We ran DFT (r2SCAN) on B2 RuZr and found that its density is 9.217 g/cm³, its mean distance to the nearest neighbour is 2.823 Å, its lattice constant a is 3.260 Å and its mean distance from the Zr site to its 8 nearest neighbours is 2.823 Å. When it is measured, a = 3.253 Å (diffraction).

When Hf3Rh2PtAl3 (P-62m) is calculated with DFT (r2SCAN), the density is 11.07 g/cm³, the mean distance to the nearest neighbour is 2.648 Å, the lattice constant a is 7.094 Å, the lattice constant c is 3.501 Å and the mean distance from the Pt site to its 6 nearest neighbours is 2.546 Å.

We ran DFT (r2SCAN) on yttrium cobalt germanide (YCoGe) (#62) and found that its density is 6.83 g/cm³, its energy above competing phases is 26 meV/atom, its cohesive energy is 4.87 eV/atom and its states at Fermi level is 0.46 per eV per atom.

When Hf3MnIr2 (Cmmm) is calculated with DFT (r2SCAN), the density is 16.09 g/cm³, the energy above competing phases is 44 meV/atom, the cohesive energy is 6.83 eV/atom and the states at Fermi level is 0.28 per eV per atom.

We ran r²SCAN+U on cesium vanadium fluoride (CsVF3) (#160) and found that its density is 4.90 g/cm³ and its energy above competing phases is -18 meV/atom.

When yttrium germanide (Y4Ge) (#14) (non-spin-polarized) is calculated with DFT (r2SCAN), the density is 4.79 g/cm³, the cohesive energy is 4.48 eV/atom and the states at Fermi level is 1.409 per eV per atom.

We ran DFT (r2SCAN) on sodium cadmium aluminum fluoride (NaCdAlF6) (#62) and found that its density is 4.09 g/cm³, its energy above competing phases is -1 meV/atom and its cohesive energy is 4.47 eV/atom.

We ran DFT (r2SCAN) on Ba5Sr7 (Pmm2) and found that its density is 2.92 g/cm³.

We ran r²SCAN+U on chromium tantalum oxide (CrTaO4) (#109) and found that its density is 7.54 g/cm³ and its energy above competing phases is -21 meV/atom.

We ran r²SCAN+rVV10 on aluminum hafnium oxide glass (Al0.64Hf0.36O1.68) (remark: a learned potential made the glass) and found that its density is 5.95 g/cm³.

We ran DFT (r2SCAN) on LiCdSb (F-43m) and found that its density is 5.36 g/cm³, its energy above competing phases is -47 meV/atom and its cohesive energy is 2.21 eV/atom.

We ran r²SCAN+rVV10 on In–Ga–Zr–O glass (16.7 at.% In, 11.4 at.% Ga, 9.9 at.% Zr and 62 at.% O) (remark: a learned potential made the glass) and found that its density is 5.96 g/cm³.

We ran DFT (r2SCAN) on AlSb (F-43m) and found that its density is 4.19 g/cm³ and its cohesive energy is 3.34 eV/atom. As measured, it has a density of 4218 kg/m³ (298 K) and a cohesive energy of 3.6 eV per atom.

We ran DFT (PBEsol) on Ti2CoP (Amm2) and found that its density is 5.750 g/cm³, its mean distance to the nearest neighbour is 2.379 Å, its lattice constant a is 3.531 Å, its lattice constant b is 3.326 Å, its lattice constant c is 9.130 Å and its mean distance from the Ti site to its first shell of neighbours is 2.663 Å.

We ran DFT (r2SCAN) on copper nickel oxide (CuNi2O4) (#227) and found that its density is 6.09 g/cm³, its energy above competing phases is -15 meV/atom, its cohesive energy is 4.51 eV/atom and its states at Fermi level is 0.62 per eV per atom.

We ran r²SCAN+rVV10 on CS2 (#64) and found that its density is 1.67 g/cm³, its energy above competing phases is 303 meV/atom and its cohesive energy is 4.30 eV/atom. In experiments on it, the density is 1.554 g/cm³.

When CuAu2Ag6Sn3 intermetallic (#12) is calculated with DFT (PBEsol), the density is 11.36 g/cm³, the mean distance to the nearest neighbour is 2.861 Å, the lattice constant a is 10.28 Å, the lattice constant b is 5.787 Å, the lattice constant c is 7.185 Å and the β of the conventional cell is 92.31 °.

When ScNi3Ga2 intermetallic (#164) is calculated with DFT (r2SCAN), the density is 7.41 g/cm³, the energy above competing phases is 46 meV/atom, the cohesive energy is 4.45 eV/atom and the states at Fermi level is 0.49 per eV per atom.

When 2H-WSe2 is calculated with r²SCAN+rVV10, the density is 9.15 g/cm³, the energy above competing phases is -614 meV/atom and the cohesive energy is 5.21 eV/atom. Measurements on it find a density of 9 g/cm³ (hexagonal) and a cohesive energy of 5.13 eV per atom (heats of formation).

We ran DFT (r2SCAN) on Fe3Pd8 (C2/m) and found that its density is 10.73 g/cm³, its energy above competing phases is 7 meV/atom, its cohesive energy is 4.41 eV/atom and its states at Fermi level is 0.49 per eV per atom.

When CuHgAuSiS4 (#82) is calculated with DFT (r2SCAN), the density is 6.25 g/cm³, the energy above competing phases is 87 meV/atom and the cohesive energy is 3.40 eV/atom.

When WMoSe2S2 (P1) is calculated with r²SCAN+D3(BJ), the density is 7.218 g/cm³, the mean distance to the nearest neighbour is 2.439 Å, the lattice constant a is 6.460 Å, the lattice constant b is 6.461 Å, the lattice constant c is 6.627 Å and the mean distance from Se to its 3 nearest neighbours is 2.529 Å.

When niobium lanthanum titanium oxide glass (Nb0.49La0.38Ti0.13O2.055) is calculated with r²SCAN+rVV10 (remark: a learned potential made the glass), the density is 5.187 g/cm³, the Young's modulus is 76.826 GPa, the mean coordination of the cations is 6.326, the mean bond length is 2.207 Å and the formation energy is -3.287 eV/atom.

We ran DFT (r2SCAN) on Ba2NbSbO6 (R3) and found that its density is 5.92 g/cm³, its energy above competing phases is 105 meV/atom and its cohesive energy is 5.69 eV/atom.